Calculated properties

formula & space group & case & theory & average volume per atom [Å³ per atom] & lab value \\
\hline
PbBi$_{2}$F$_{8}$ & No. 12 & - & DFT-r2SCAN & 15 & - \\
KLaMnWO6 & P21 & - & r2SCAN+U & 13 & - \\
Ir$_{7}$In & No. 225 & - & SevenNet-0 (machine-learned potential) & 15 & - \\
CuGeAsS & No. 160 & - & DFT-PBEsol & 20 & - \\
V$_{4}$Cr & No. 87 & - & DFT-r2SCAN & 13 & - \\
Sr$_{2}$AuO$_{2}$F & No. 166 & - & DFT-r2SCAN & 19 & - \\
Sn$_{3}$GeS$_{2}$Se$_{6}$ & No. 156 & +0.8% equibiaxial strain in (0001) & DFT (LDA) & 23 & - \\
wurtzite AlN & - & - & DFT-PBEsol & 10 & volume 10.43 Å³/atom (diffraction) \\
c-HfO$_{2}$ & - & - & PET-OMat-S (machine-learned potential) & 11 & volume 11.15 Å³/atom (diffraction) \\
CsZnO & Immm & - & r2SCAN+rVV10 & 27 & - \\
SrBSe3 & P21/c & - & r2SCAN+rVV10 & 25 & - \\
Cd2OTe & I-42d & - & HSE06+D3 & 23 & - \\
FeSiB & C2/m & - & DFT-r2SCAN & 10 & - \\
ScAsS & Pnma & - & DFT-r2SCAN & 20 & - \\
Tl$_{3}$Cd$_{2}$MnCl$_{9}$ & No. 164 & - & r2SCAN+U+rVV10 & 26 & - \\
AuSn$_{4}$Se$_{2}$S & No. 10 & - & r2SCAN+rVV10 & 24 & - \\